In the gas phase, selenium (Se) has an atomic electron affinity of 2.02 eV as a free atom. Cadmium (Cd) has no positive atomic electron affinity: its atomic anion is unbound. For oxygen (O), the atomic electron affinity is 1.46 eV. The atomic electron affinity of phosphorus (P) is 0.75 eV.